Computed values

Compound  Space group  System  Theory  Remark  net spin moment [μB/atom]  experiment
CdBi<sub>2</sub>S<sub>4</sub>  Fd-3m  -  r2SCAN+rVV10  -  0.00  -
VSe2  R3m  -  HSE06+D3(BJ)  -  0.35  -
MgPdTeO6  P312  -  r2SCANh  -  0.00  -
VMoS<sub>2</sub>Se<sub>2</sub>  P3m1  P = 2 GPa  LDA  -  0.07  -
Al<sub>12</sub>Ru<sub>4</sub>Zr<sub>3</sub>  Cmcm  -  r²SCAN  -  0.00  -
U2O2Te  I4/mmm  (101) surface, 11.1 Å film  r²SCAN  -  1.20  -
LiAsF<sub>6</sub> (lithium hexafluoroarsenate)  R-3  -  r2SCAN+rVV10  -  0.00  -
GaSiAsSe  P6<sub>3</sub>mc  -  r2SCAN+rVV10  -  0.00  -
Al<sub>2</sub>Pd<sub>5</sub>U  I4/mmm  -  r²SCAN  -  0.32  -
Fe<sub>2</sub>MnSi  P4/mmm  120° spiral spin structure  LDA  -  0.00  Fe2MnSi (Fm-3m): saturation moment per atom 0.55 μB (polycrystal, 3 K, vibrating sample magnetometry)
Pb<sub>3</sub>Li  I4/mmm  -  r²SCAN  -  0.00  -
Ca<sub>2</sub>GeO<sub>4</sub> (calcium orthogermanate)  Pbca  -  r²SCAN  -  0.00  -
TlCuO  C2/m  -  r2SCAN+U  -  0.00  -
BaGe<sub>2</sub>NbN<sub>5</sub>  P2<sub>1</sub>/c  -  r²SCAN  -  0.00  -
C<sub>2</sub>H<sub>12</sub>Fe<sub>2</sub>N<sub>2</sub>O<sub>10</sub>P<sub>2</sub>  P2<sub>1</sub>/c  -  r2SCAN+U+rVV10  -  0.00  -
BaMgCrF7  P21/c  -  r2SCAN+U  -  0.30  -
CuPdTi<sub>2</sub>  P4/mmm  with the lattice vectors of Sc<sub>2</sub>PdCu  PBEsol+SOC  -  0.33  -
CoGe (cobalt monogermanide)  Pnma  -  r²SCAN  -  0.00  -
VNbCrO<sub>6</sub>  P4<sub>2</sub>nm  -  r2SCAN+U  -  0.44  -
Au<sub>2</sub>UBa<sub>2</sub>S<sub>5</sub>  C2/m  -  r²SCAN  doubtful: the cell isn't fully relaxed  0.20  -
V<sub>3</sub>O<sub>8</sub>H  P2<sub>1</sub>/m  -  r2SCAN+rVV10  -  0.00  -
ordered BaIn<sub>0.5</sub>Ga<sub>0.5</sub>  P4/mmm  -  r²SCAN  -  0.00  -
C14 Fe<sub>2</sub>Sc  -  -  r²SCAN  -  1.14  net moment 0.967 μB/atom (at 4.2 K, by magnetometry)
CuSb2F8  C2/m  -  r2SCAN+U+rVV10  -  0.00  -
PuFrSbO<sub>6</sub>  C2/m  -  r²SCAN  -  0.22  -
NbRbCs<sub>2</sub>Se<sub>4</sub>  Cmc2<sub>1</sub>  -  HSEsol  -  0.00  -
ordered In<sub>0.75</sub>Ga<sub>0.25</sub>N  Pmn2<sub>1</sub>  -  HSE06+D3  -  0.00  -
VBaF<sub>5</sub>  P2<sub>1</sub>2<sub>1</sub>2<sub>1</sub>  -  r2SCAN+U  -  0.00  -
Fe<sub>3</sub>Zn<sub>2</sub>Ge  R-3m  -  r²SCAN  -  1.08  -
Ga<sub>4</sub>CaO<sub>7</sub>  C2/c  -  r²SCAN  -  0.00  -
NbAgF<sub>6</sub>  Fm-3m  -  r²SCAN  -  0.00  -
Ce6IrO12  R-3  -  PBEsol  -  0.16  -